DFT results

hybrid DFT (HSE06) gives monoclinic LaZnHfAs3 in P21/m, monoclinic (ε_[001] = +2.4%, uniaxial) an electronic DOS in a window of about ±0.4 eV centered on the Fermi energy of 0.081 states/eV per atom.

DFT (r2SCAN) gives monoclinic Cs2K2RuO4 in C2/m, monoclinic a max. phonon frequency of 691 1/cm, a mean phonon frequency of 222 1/cm, a Debye characteristic temperature from the first moment of the phonon spectrum of 426 K, a maximum phonon gap of 62 1/cm, a ZPVE of 41.3 meV atom⁻¹ and a heat capacity per unit mass at constant volume and 298 K of 0.387 J/g·K.

DFT (r2SCAN) predicts that orthorhombic La5In2Si2 in Cmce, orthorhombic has a La 5d partial density of states at the Fermi level per eV per La atom of 1.07, a La 4f partial density of states at the Fermi level per eV per La atom of 0.10, an In 5s partial density of states at the Fermi level per eV per In atom of 0.037, an In 5p partial density of states at the Fermi level per eV per In atom of 0.71 and a Si 3p partial density of states at the Fermi level per eV per Si atom of 0.17.

r2SCAN+rVV10 gives MgHg4Se5 in I-4m2 a heat of formation of -0.47 eV per atom.

DFT (r2SCAN) gives a crystalline HfW/a-HfO2 stack, with 7 interfacial O atoms per nm² (remark: a learned potential made the glass; this method failed its lab check) an effective metal work function of 3.789 eV.

rev-vdW-DF2 gives a substitutional As impurity at the Ge site (As_Ge) in rhombohedral Y8CGe3Te4 in R-3m, rhombohedral (substituted fraction x = 1/6) (remark: doubtful: it includes the strain energy of another functional's geometry) a substitution energy E_sub of -1.65 eV.

r2SCAN+rVV10 predicts that tetragonal MgMnSe2 in P-4m2, tetragonal has a max. phonon frequency of 336 1/cm, a maximum ωLO(Γ) of 333 1/cm, a mean phonon frequency of 173 1/cm, a Debye characteristic temperature from the first moment of the phonon spectrum of 332 K, a maximum phonon gap of 33 1/cm and a ZPVE of 32.2 meV atom⁻¹.

DFT (r2SCAN) gives rhombohedral La3Pt8Sb in R3m, rhombohedral an unscreened Drude plasma energy of 2.43 eV, a lowest bare plasma energy over all polarisations of 2.21 eV, a lowest plasmon energy ħω_pl of 12.55 eV, a solar absorptance of an opaque sample of 45 %, a T_vis of a 10 nm film of 20 % and a width of the hyperbolic region of 0.00 eV.

r2SCAN+U gives monoclinic HfV2O6 in Cm, monoclinic a convex hull distance ΔE_hull of 70 meV atom⁻¹, a volumetric mass density of 6.20 g/cm^3 and an E_form (SOC) of -2.872 eV per atom.

r2SCAN shifted to the HSE06 gap gives YAg2BiS4 in P2/m a calculated energy difference ΔE (absorption onset minus band gap) of 1.01 eV, a photon energy hν at the 10 per micron onset of direct absorption of 2.70 eV, an optical absorption coefficient for vertical transitions at a wavelength of 589 nm of 0.16 per μm and an ideal PCE at 0.5 μm absorber thickness (direct transitions only) of 8.7 %.

r2SCAN+U predicts that orthorhombic LaNiO3 in Pnma, orthorhombic has a d ln M/d ln V of 1.39 and a bulk modulus of 165 GPa. As measured, LaNiO3 (R-3c) has a bulk modulus of 188 GPa (powder, room-temperature measurement).

hybrid DFT (HSE06) gives rhombohedral CuHfNS in R-3m, rhombohedral a calculated band gap of 1.83 eV.

r2SCAN shifted to the HSE06 gap+SOC predicts that Pb2ZnO2I2 in C2/m has a refractive index approximately perpendicular to (001) at a wavelength of 589 nm of 2.54, a nb(589 nm) of 2.68 and a 589 nm refractive index along an indicatrix axis inclined at 5° to a of 2.94.

DFT (r2SCAN) predicts that monoclinic Au3In2Sb2 in C2/m, monoclinic has a width of the hyperbolic region of 0.00 eV and a mean imaginary dielectric constant ε₂ due to interband transitions at wavelengths of 800 to 2500 nm of 45.

r2SCAN, against HSE06's band edges gives a substitutional Zr impurity at the P site (Zr_P) in wurtzite-derived Mg2PN3 an energy of the defect's acceptor level (E_VBM = 0) of 0.76 eV and a deepest defect level measured from the nearest band edge of 0.76 eV.

r2SCAN+rVV10 predicts that orthorhombic SiAsSe in Pnna, orthorhombic has a convex hull distance ΔE_hull of 0.0 meV atom⁻¹, an energy of cohesion of 3.84 eV per atom and a volumetric mass density of 4.10 g/cm^3.